Simulation summary

Q: What does DFT-HSE06 give for EuNiAmSbO6 (space group F-43m)?
A: The calculated band gap is 0.0 eV.

Q: What does DFT-r2SCAN give for BiSc8S4 (space group I4/m)?
A: The calculated band gap is 0.0 eV.

Q: What does DFT-HSE06 give for CsHgSbSe3 (space group Cmc21)?
A: The calculated band gap is 1.6 eV.
Measurements on CsHgSbSe3 (Cmcm) find a band gap of 1.6 eV (powder, diffuse reflectance).

Task: estimate the DFT-r2SCAN result for Ti3CoAl3Si2 (space group P-62m).
Answer: calculated band gap 0.0 eV

Task: estimate the DFT-HSE06 result for Cs2ReCl5F (space group I4mm).
Answer: calculated band gap 3.1 eV

Q: What does HSE06+D3(BJ) give for HfPt2Se5Te (space group P3m1) (biaxially strained by -2.4% in the (0001) plane, cell otherwise fixed)?
A: The calculated band gap is 0.2 eV.

Q: What does HSE12s give for Cs2SiAsP (space group Ima2)?
A: The calculated band gap is 1.8 eV.

Q: What does DFT-HSE06 give for the (0 1 0) face of AgMnBr3 (space group C2/m) (12.2 Å thick)?
A: The calculated band gap is 3.8 eV.